At the r²SCAN level, Cu₂S₄SnZn (I-4) shows a lattice mismatch strain on InP(001) (best symmetry-preserving match) of 9.1 %, a minimum matching area on InP(001) within 2% lattice mismatch of 227 Å², an ε_misfit for the best simple lattice match to InP(001) without symmetry breaking of 9.1 % and a lattice mismatch strain with the InP(001) substrate at the best simple match of 9.1 %. At the r2SCAN+rVV10 with HSE06 band edges level, F-43m GaAs(110) on I-42d AgInS2(110) (remark: not checked against measurements) shows a band offset VBM(GaAs) − VBM(AgInS₂) of 0.90 eV and a band offset CBM(GaAs) − CBM(AgInS₂) of 0.75 eV. According to HSE06, Li₄P₂S₆ (P-3m1) has a calculated minimum direct band gap of 3.76 eV and a calculated band gap with SOC of 3.72 eV. When Li4P2S6 (trigonal P321) is measured, the band gap is 3.74 eV (powder, diffuse reflectance spectroscopy). According to r2SCAN+rVV10, Rb2CdGeTe4 (Fddd) has a formation enthalpy of -0.71 eV per atom. At the r2SCAN+rVV10 level, the SiC(110) (F-43m)/cubic TbNiSb(110) interface shows a work of interfacial separation of 2.60 J/m2, a shortest nearest-neighbour distance across the interface of 2.02 Å and an interface dipole of 1.41 eV. According to r2SCAN+rVV10, Mg2CdBr6·12H2O (R-3) has a bulk modulus (K) of 11.4 GPa. According to r2SCAN+rVV10, the (100) surface of In4As3P (P-43m) (ending in half a plane of As over 2 In) has a change in distance of the outermost As atoms from the slab midplane on relaxation of 0.06 Å. According to r²SCAN, Hf2ZrZn (P4/mmm) has a magnitude of the Zr quadrupole coupling constant of 5.18 MHz, a Zr NQR frequency ν_NQR (highest line) of 1.55 MHz, an EFG Vzz (Zn) of -1.70 ×10²¹ V/m², an asymmetry parameter η of the Zn EFG tensor of 0.00, a magnitude of the Zn quadrupole coupling constant of 5.01 MHz and a Zn NQR frequency ν_NQR (highest line) of 1.50 MHz. At the rVV10 level, graphite (C) (P6₃/mmc) ([1-100] axis strained uniaxially by +2%) shows a minimum optical phonon frequency ω_min at the Γ point (imaginary modes negative) of 52.74 cm^-1. At the r²SCAN level, Ti4Mn3Co (P4/mmm) shows a density of states at the Fermi energy of 0.64 per eV per atom. At the r2SCAN+U level, Cd₂NpO₆Pb (R3) shows a net magnetization of 0.00 μ_B/atom. At the r²SCAN level, Ag₅Sb (Amm2) shows an interband part of Im ε(ω) at a photon energy of 3 eV of 7.4 and an interband part of Im ε(ω) at a photon energy of 5 eV of 4.2. At the r2SCAN+U shifted to the HSE06 gap level, F₆FeTi (P-1) shows a refractive index at 589 nm in a direction 43° from the b axis of 1.63, a refractive index at 589 nm in a direction 45° from the a axis of 1.84 and a refractive index n for 589 nm light polarised at 46° to the c axis of 1.91. At the r²SCAN level, the CoHf₂ (332) surface (I4/mcm) shows a work function Φ of 3.92 eV. At the r²SCAN level, La_{Y} (next to 8 Mg and 6 Y) in Mg₅SrY₄ (P4/mmm) (sublattice concentration 1/16) shows a lattice parameter a of 3.880 Å, a lattice parameter c of 19.63 Å, a ⟨dNN⟩ (dopant site, 14-fold coordination) of 3.583 Å and a change in average atomic volume of 0.614 %. At the r2SCAN with spin–orbit coupling level, holes in As₂CaCd₂ (P-3m1) (remark: The undoped crystal's own electrons and holes change the coefficient by 10 μV/K or more up to 10¹⁸ per cm³ at 900 K, and the second set's often at heavier doping and lower temperature too. Those values hang on the gap, and on giving electrons and holes the same relaxation time. r2SCAN usually makes a gap too narrow. HSE06 gives these bands a gap of 0.87 eV) shows a largest ratio of power factor to scattering time at 300 K of 5.8 ×10¹⁰ W/(m K² s), a largest ratio of power factor to scattering time at 600 K of 21 ×10¹⁰ W/(m K² s) and a largest ratio of power factor to scattering time at 900 K of 41 ×10¹⁰ W/(m K² s).